DFT results

- BN (P-6m2), +1.5% biaxial strain in the (0001) plane: DFT-LDA volume per atom 8.8 Å³/atom [observed: unstrained BN (F-43m): volume = 5.91 Å³/atom (diffraction)]